Simulation summary

Experimentally, AgCd2GaS4 (Pmn21) has a band gap of 2.28 eV (single crystal, 297 K, optical absorption edge). Calculations on AgCd2GaS4 in Pmn2_1, No. 31 with r2SCAN yield a calculated band gap of 1.56 eV.
With r2SCAN+rVV10, we obtain for La3MgAlTe7 in P63 an elastic constant (C11) of 68.9 GPa, an elastic constant (C12) of 21.2 GPa, an elastic constant (C13) of 34.3 GPa, an elastic constant (C33) of 45.2 GPa and an elastic constant (C44) of 24.4 GPa.
Calculations on AcBrO in P4/nmm, No. 129 (at 300 K) with r2SCAN yield a lattice thermal conductivity of 5.0 W/(m K), an isotopically pure lattice thermal conductivity of 5.0 W/(m K), a lattice thermal conductivity in 100 nm grains of 3.9 W/(m K), a lattice thermal diffusivity of 3.1 mm²/s, an isochoric heat capacity of 1.61 MJ/(m³ K) and a heat capacity weighted anharmonic linewidth percent of frequency of 1.2.
Calculations on N5Pm4Sm in I4, No. 79 with r2SCAN shifted to the HSE06 gap yield a refractive index at 589 nm (across c) of 2.76 and a refractive index at 589 nm (along c) of 2.84.